PET-OMAD-S (machine-learned potential) predicts that Ir₃Cu in #187 has a shear modulus (Hill average) of 151.1 GPa, a Young's modulus (Hill average) of 389.1 GPa, an elastic constant C11 of 584.2 GPa, an elastic constant C12 of 185.2 GPa, an elastic constant C13 of 184.8 GPa and an elastic constant C33 of 479.7 GPa.

r²SCAN gives NaPd3H in Pm-3m a density of 8.70 g/cm³, an energy above competing phases of 39 meV/atom, a cohesive energy of 3.27 eV/atom and a states at Fermi level of 0.65 per eV per atom.

GGA-PBEsol predicts that Ga₃AlP₄ in #115 (remark: without LO-TO splitting) has a top optical phonon of 451 cm-1.

HSE06 gives Li2Pb2Te3 in R-3m a calculated least direct gap of 1.49 eV.

r²SCAN+rVV10 predicts that LiBaVO4 in Cc has a net moment of 0.00 μB/atom.

GW (G0W0 from PBE) predicts that InAlP₂ in #156 ((0001) plane strained biaxially by +1.6%) has a calculated smallest direct gap of 2.176 eV. When Al0.5In0.5P (alloy, F-43m) is measured, the smallest direct gap is 2.61 eV (film, 6e+17 carriers per cm³, p-type cladding layer in laser structure, photoreflectance).

GGA-PBEsol gives Na₂Po in #225 a change of the gap with temperature near 300 K at a fixed lattice of -0.455 meV/K, an electronic permittivity in PBEsol of 5.8, a static permittivity in PBEsol of 9.1 and a mean energy of the polar phonons in PBEsol of 20 meV.

RPBE+D3 predicts that stishovite (SiO₂) has a volume of 8.0 Å³/atom. Measurements on it find a volume of 7.77 Å³/atom (diffraction).